Calculated properties

calcium ferrite-type CaAl<sub>2</sub>O<sub>4</sub> [#62], pH: 7 / a Pourbaix diagram (r2SCAN, with tabulated energies of ions and oxides) / energy above the Pourbaix hull at pH = 7 and E = 1.23 V: 0.21 eV/atom / fraction of non-O, non-H atoms dissolved or released as gas at pH 7 and 1.23 V: 33 %